When delafossite CoPdO2 (R-3m) is calculated with DFT (PBEsol), the calculated band gap is 0.00 eV. In the lab, it shows a band gap of 0 eV (delafossite, metallic, no gap). We ran DFT (PBEsol) on Sr2BN2I (R-3m) and found that its calculated smallest direct gap is 2.982 eV. When C5H3I2N (Fmm2) is calculated with HSE06+D3, the longest distance from C to its first shell of neighbours is 1.386 Å. We ran DFT (r2SCAN) on Nb2B3 (Cmcm) and found that its root mean square Fermi speed is 0.68 ×10⁶ m/s, its coupling weighted logarithmic mean phonon energy is 36 meV, its coupling weighted root mean square phonon energy is 46 meV, its lambda times mean square phonon energy is 880 meV², its phonon energy below which half of lambda lies is 29 meV and its highest phonon energy is 98 meV. When C19H15F3N2 (P-1) is calculated with r²SCAN+rVV10, the mean Bader basin volume (C) is 10.1 Å³, the mean Bader basin volume (H) is 6.7 Å³, the mean Bader basin volume (N) is 13.0 Å³ and the mean Bader basin volume (F) is 15.9 Å³. We ran DFT (r2SCAN) on RhPt2Si (C2/m) and found that its unscreened plasma energy of free electrons is 3.43 eV, its least unscreened plasma energy over polarisations is 3.06 eV, its lowest plasmon is 18.50 eV, its sunlight absorbed by an opaque piece is 41 %, its daylight through a 10 nm film is 16 % and its width of hyperbolic range is 0.00 eV. We ran MACE-MPA-0 (machine-learned potential) on TlCu4Ca (F-43m) and found that its longitudinal speed of sound in a polycrystal is 3.668 km/s, its transverse speed of sound in a polycrystal is 1.937 km/s and its elastic Debye temperature is 253.8 K. We ran r²SCAN+rVV10 on ZnSnAs2 (zinc tin arsenide) (R3m) and found that its absorption of a small sphere in water (400 to 700 nm) is 6.6 μm²/μm³ and its absorption of a small sphere in water (700 to 1350 nm) is 2.4 μm²/μm³. When Co19Cu5O32 (Cm) is calculated with r²SCAN+U, the volume is 9.3 Å³ per atom. When interstitial Lu in Lu4Zr3O12 (P1) (in the growth that favours it most) is calculated with r²SCAN with HSE06 band edges (remark: further charges may be stable), the formation energy with Fermi level in mid gap is 1.07 eV. When Sn2Co2BaO7 (C2/m) is calculated with r²SCAN+U shifted to the HSE06 gap, the calculated onset above band gap is 0.99 eV, the onset of direct absorption at 10 per μm is 4.31 eV, the direct absorption at 589 nm is 0.00 per μm and the efficiency of an ideal solar cell 0.5 μm thick by direct absorption is 3.1 %. When GaY3N2(10-10) surface (P63/mmc) is calculated with RPBE, the adsorption energy of whole N2 in RPBE is -0.85 eV.